Within SCAN, InGaAlBAs4 in I-4, #82 is found to have a formation energy of -0.23 eV per atom.
C10H10N4O2S2 in P-1, #2 was studied in r2SCAN+rVV10, where its formation energy equals -0.09 eV per atom.
Hf2BSe in P6_3/mmc, #194 was studied in SevenNet-0 (machine-learned potential), where its formation energy equals -1.12 eV per atom.
Within HSE06, as a correction to r2SCAN+rVV10, the (100) surface plane of gahnite (zinc aluminate) is found to have a surface ionisation energy by HSE06 of 7.32 eV and a surface electron affinity by HSE06 of 1.27 eV.
TiSn3Sb5 in Pmmm was studied in r2SCAN, where its net magnetic moment equals 0.00 μB per atom.
Within r2SCAN, SrSiN2 in P2_1/c, #14 is found to have an electronic permittivity by r2SCAN of 4.43.
Within r2SCAN+rVV10, Cs2(NO3)(N3) in R3m, #160 is found to have a formation energy of -0.67 eV per atom.
Li2CuSb (lithium copper antimonide) in F-43m, #216 was studied in PBEsol, where its bulk modulus equals 59 GPa.
the Pt-Ga compound PtGa in Pnma, #62 was studied in r2SCAN, where its volume equals 16.7 Å³ per atom.
Within r2SCAN, Ag2Au3Ga2 in C2/m is found to have an elastic constant (C11) of 146 GPa, an elastic constant (C12) of 85.6 GPa, an elastic constant (C13) of 109 GPa, an elastic constant (C22) of 92.6 GPa, an elastic constant (C23) of 85.6 GPa and an elastic constant (C33) of 183 GPa.
Within r2SCAN, titanium orthosilicate (TiSiO4) in F-43m, #216 (remark: doubtful) is found to have a hole mass (harmonic mean over directions) of 1.650 m_e.
Within r2SCAN, Y5Ru2O12 (yttrium ruthenium oxide) in C2/m, #12 (temperature: 600 K) is found to have a lattice thermal conductivity within one 100 nm grain (a) of 3.4 W/(m K), a lattice thermal conductivity within one 100 nm grain (b) of 5.2 W/(m K) and a lattice thermal conductivity within one 100 nm grain (c) of 2.9 W/(m K).
Ca3SnSe4 (calcium tin selenide) in P4/mmm, #123 (temperature: 300 K) was studied in r2SCAN+rVV10, where its lattice thermal conductivity equals 4.3 W/(m K), its isotopically pure lattice thermal conductivity equals 4.5 W/(m K), its lattice thermal conductivity in 100 nm grains equals 3.5 W/(m K), its lattice thermal diffusivity equals 2.8 mm²/s, its isochoric heat capacity equals 1.52 MJ/(m³ K) and its heat capacity weighted anharmonic linewidth percent of frequency equals 2.4.
Within r2SCAN+D3(BJ), Sb2AsTe2 in C2/m, #12 is found to have a volume of 30.4 Å³ per atom.
Nd3AlC in Pm-3m was studied in r2SCAN, where its permittivity at 633 nm (ε1) equals 9.0 and its permittivity at 633 nm (ε2) equals 20.
ZnIn2Se2S2 in P1, #1 was studied in r2SCAN+rVV10, where its calculated band gap equals 1.66 eV.
Within r2SCAN+D3(BJ), MoReS4 (molybdenum rhenium sulfide) in P2_1/m, #11 (at a pressure of 2 GPa) is found to have a lattice constant a of 5.664 Å, a lattice constant b of 3.149 Å, a lattice constant c of 11.83 Å, a density of 6.508 g/cm³, a mean distance to the nearest neighbour of 2.376 Å and a shortest distance from S to its first shell of neighbours of 2.330 Å.
Within r2SCAN+rVV10, Na3Pb2TaSe6 (sodium lead tantalum selenide) in C2/m, #12 is found to have a nearest neighbours (Ta–Se) of 2.60 Å, a nearest neighbours (Na–Se) of 2.90 Å and a nearest neighbours (Pb–Se) of 2.99 Å.
Within r2SCAN, the 99Ru Mössbauer spectrum of Na3Cd3RuO8 in R-3m is found to have an isomer shift against Ru metal (Ru) of 0.44 mm/s, a quadrupole coupling (Ru) of 0.52 mm/s, a field gradient Vzz (Ru) of 6.73 ×10²¹ V/m² and a field gradient's asymmetry (Ru) of 0.00.
Li2TaO3 (lithium tantalum oxide) in C2/m, #12 was studied in r2SCAN with spin–orbit coupling (remark: The undoped crystal's own electrons and holes change the coefficient by 10 μV/K or more up to 10¹⁸ per cm³ at 600 K and up to 10¹⁹ at 900 K, and the second set's often at heavier doping and lower temperature too. Those values hang on the gap, and on giving electrons and holes the same relaxation time. r2SCAN usually makes a gap too narrow. HSE06 gives these bands a gap of 1.46 eV), where its undoped Seebeck coefficient (600 K) equals 15 μV/K and its undoped Seebeck coefficient (900 K) equals 18 μV/K.
Within r2SCAN+U, Ba2CoF6 (barium cobalt fluoride) in Cmce, #64 is found to have an energy above hull of 30 meV/atom and a density of 4.92 g/cm³.
CuMn2Ti3(PO4)6 in P1, #1 was studied in r2SCAN+U, where its energy above hull equals 28 meV/atom and its density equals 3.32 g/cm³.
The (100) surface plane of Zr-Nb-Co compound ZrNbCo2 in P2_1/m, #11 (top layer ZrNb, then 2 Co) was studied in r2SCAN, where its outer atoms move out from slab middle (Zr) equals -0.03 Å and its outer atoms move out from slab middle (Nb) equals -0.12 Å.
Within PBEsol, lutetium titanate (Lu2Ti2O7) in C2/m, #12 (uniaxial strain ε = -1.5% along [001]) is found to have a lowest optical phonon at the zone centre (negative if imaginary) of 100.8 cm⁻¹.
Within r2SCAN, ScNb2B6 (scandium niobium boride) in P6/mmm, #191 (spin-orbit: if heavy) is found to have a resistivity at 300 K of a square wire 8 nm wide in r2SCAN, with any correction for spin-orbit coupling of 19.4 μΩ cm.
Within r2SCAN with spin–orbit coupling, holes in InSbSe2 in R-3m (remark: The undoped crystal's own electrons and holes change the coefficient by 10 μV/K or more up to 10²⁰ per cm³ at 300 K, up to 10²⁰ at 600 K and up to 10²⁰ at 900 K, and the second set's often at heavier doping and lower temperature too. Those values hang on the overlap, and on giving electrons and holes the same relaxation time. r2SCAN can close a real gap. HSE06 gives these bands no gap) is found to have a Seebeck coefficient at 900 K (doping 1e+18 per cm³) of 32 μV/K, a Seebeck coefficient at 900 K (doping 1e+19 per cm³) of 37 μV/K, a Seebeck coefficient at 900 K (doping 1e+20 per cm³) of 78 μV/K and a Seebeck coefficient at 900 K (doping 1e+21 per cm³) of 95 μV/K.
Eu2Ni2Al3 in C2/m was studied in r2SCAN, where its mean Bader basin volume (Eu) equals 21.3 Å³, its mean Bader basin volume (Ni) equals 24.6 Å³ and its mean Bader basin volume (Al) equals 14.6 Å³.
Within r2SCAN, the Sc-Pt-Sn compound Sc2PtSn in P2_1/m, #11 is found to have a field gradient Vzz (Sn) of 12.4 ×10²¹ V/m² and a field gradient's asymmetry (Sn) of 0.19.
the Ti-Cu-Sn compound TiCu2Sn in I4/mmm, #139 (cell parameters taken from TiPd2Sn) was studied in MS1, where its density of states within about 0.2 eV of the Fermi level equals 0.592 states/eV per atom and its mean Fermi velocity equals 3.570 10⁵ m/s.
a C14H16N2O8Zn(010) slab in P-1, #2 (top layer a half layer of H, then 2 H and O, from the bulk band edges) was studied in HSE06, where its surface electron affinity equals 3.20 eV.
tetragonal yttrium oxyfluoride was studied in r2SCAN, where its calculated least direct gap equals 5.83 eV. Measurements on YOF (R-3m) find a band gap of 7.2 eV (powder).
Within r2SCAN, the Ni-Ir-Ga compound NiIrGa in C2/m, #12 is found to have a bulk modulus of 229 GPa.